{"compound": "Sc3LaS6", "space_group": "Imm2", "method": "MACE-MPA-0+D3(BJ) (machine-learned potential)", "enthalpy of formation [eV per atom]": -2.0}
{"compound": "huntite-type PrGa3B4O12", "method": "r²SCAN", "D_calc [g/cm³]": 4.93, "formation energy with respect to competing phases [meV/atom]": 7}
{"compound": "Zn/SiGe(001)", "method": "r2SCAN with HSE06 band edges", "barrier height Φ_Bn [eV]": 0.720, "barrier height Φ_Bp [eV]": 0.314}
{"compound": "Co3O5B ludwigite", "method": "r2SCAN+U", "width of the fully spin-polarized energy window below the VBM [eV]": 0.23, "onset of opposite-spin states above the bottom of the conduction band [eV]": 0.19}
{"compound": "AlAu6Sc5", "space_group": "Immm", "method": "r²SCAN", "interband part of Im ε(ω) at a photon energy of 3 eV": 9.4, "interband part of Im ε(ω) at a photon energy of 5 eV": 9.2}
{"compound": "GaMoTa", "space_group": "I4mm", "method": "PBEsol", "resistivity ρ at 300 K [μΩ-cm]": 39}
{"compound": "TlOsH2Br8", "space_group": "C2/m", "method": "r2SCAN+rVV10", "electric field gradient V_zz at Tl [×10²¹ V/m²]": -15.6, "asymmetry parameter of the electric field gradient at Tl": 0.55, "electric field gradient V_zz at H [×10²¹ V/m²]": 1.53, "asymmetry parameter of the electric field gradient at H": 0.02, "magnitude of the H quadrupole coupling constant [MHz]": 0.106, "max. NQR freq. (H) [MHz]": 0.080}
{"compound": "SnNiNb", "space_group": "F-43m", "method": "r²SCAN", "total magnetic moment per atom [Bohr magnetons per atom]": 0.0}
{"compound": "CdGa4Bi4S", "space_group": "R3m", "method": "r2SCAN+rVV10", "B_0 [GPa]": 47}
{"compound": "C15 Pt2Ho", "measured": "volume = 18.19 Å³/atom (diffraction)", "method": "r²SCAN", "average volume per atom [Å^3/atom]": 18}
{"compound": "Si2H2S3", "space_group": "P-42_1c", "method": "r2SCAN+rVV10", "ΔE_hull [meV/atom]": 0.0, "E_coh [eV per atom]": 3.87, "D_calc [g/cm³]": 2.00}
{"compound": "Cd3PdY3Ge2", "space_group": "P-62m", "method": "r²SCAN", "reflectance dip wavelength [nm]": 540, "dip reflectivity R_dip [%]": 44}